Calculated properties

trigonal Sc2LaS3 [No. 164] / DFT (PBEsol) / computed energy gap 0.00 eV
hexagonal AuSrSb [No. 194] / HSE06 hybrid DFT / computed energy gap 0.00 eV
tetragonal Ti2SrCa2O7 [No. 139], on the lattice of Ca2SrHf2O7 / BEEF-vdW / computed energy gap 1.55 eV
monoclinic Co3Rb2F8 [No. 12] / HSE06 hybrid DFT / computed energy gap 4.78 eV
tetragonal Y4SiSe3 [No. 139] / HSE06 hybrid DFT / computed energy gap 0.00 eV
cubic KRb2AsF6 [No. 225] / r2SCAN meta-GGA / computed energy gap 4.98 eV
trigonal Co2ZrP2 [No. 164], +3% uniaxial strain along [11-20], other dimensions held / HSE06 hybrid DFT / computed energy gap 0.00 eV
rhombohedral WTi3Sc4N8 [No. 166] / DFT (PBEsol) / computed energy gap 0.00 eV
tetragonal AgTmS2 [No. 109] / HSE06+D3 (remark: 4f levels left out) / computed energy gap 1.92 eV
inverse Heusler Mn2FeAl [F-43m] / HISS / computed energy gap 0.00 eV
tetragonal ordered ZrCuAgIn0.5Al0.5 [No. 115] / DFT-LDA / computed energy gap 0.00 eV
tetragonal B3N2P [No. 119], +1.5% uniaxial strain along [100] / GFN1-xTB (tight binding) / computed energy gap 3.26 eV
Li2NaInCl6 [R3], -2.4% biaxial strain in the (10-10) plane / HSE06 hybrid DFT / computed energy gap 5.15 eV
tetragonal AlAg3Au4(110) surface [No. 123], 6.3 Å film / optB88-vdW / computed energy gap 0.00 eV
orthorhombic ZrCuSr2S5 [No. 36] / HSE06 hybrid DFT / computed energy gap 0.00 eV
monoclinic LaPO4 / HSE06 hybrid DFT / computed energy gap 7.49 eV; vs measured: optical gap 8.0 eV (host exciton creation energy near 10 K)
trigonal Sn3NbS8 [No. 164], at 0.5 GPa / HSE06+D3(BJ) / computed energy gap 0.00 eV
Ca3Au3In [C2/m] / r2SCAN meta-GGA / computed energy gap 0.00 eV
trigonal AlYN2 [No. 156], +1.5% uniaxial strain along [1-100] / HSE06 hybrid DFT / computed energy gap 2.87 eV
orthorhombic Pd2Cr [No. 62] / r2SCAN meta-GGA / computed energy gap 0.00 eV
Hf2SnVO8 [Cmm2] / LAK / computed energy gap 0.86 eV
orthorhombic SiP2 [No. 55] / HSE06 hybrid DFT / computed energy gap 1.87 eV; vs measured: optical gap 1.89 eV (300 K, optical absorption)
KNaSb2O4 [C2] / r2SCAN meta-GGA / computed energy gap 2.38 eV
LaLuO3 [P3m1], -1.6% biaxial strain in the (11-20) plane / HSE06@PBE / computed energy gap 5.92 eV; vs measured: unstrained LaLuO3 (perovskite, Pnma): optical gap 5.6 eV
tetragonal GaPO4 [No. 82] / HSEsol / computed energy gap 6.69 eV; vs measured: GaPO4 (P3121): band gap 7.1 eV
tetragonal TiSn2O4 [No. 135] / PBE0 / computed energy gap 2.69 eV; vs measured: band gap 1.5 eV (powder, surface photovoltage spectroscopy)
tetragonal RuNiSrB2 [No. 119] / r2SCAN meta-GGA / computed energy gap 0.00 eV
BeGePAs [I212121] / DD-r2SCANH / computed energy gap 1.36 eV
tetragonal ZnLi2GeSe4 [No. 121], on the lattice of Li2ZnGeS4 / OFR2 / computed energy gap 1.72 eV; vs measured: unstrained ZnLi2GeSe4 (monoclinic, Pc): band gap 2.5 eV (approximate value)
NaAc2NbO6 [P21/c] / HSE06 hybrid DFT / computed energy gap 5.11 eV
Ta12RhAuSb2 [Pmm2], +1.6% biaxial strain in the (001) plane / r2SCAN meta-GGA / computed energy gap 0.00 eV
tetragonal CaRaSi [No. 129] / r2SCAN meta-GGA / computed energy gap 0.25 eV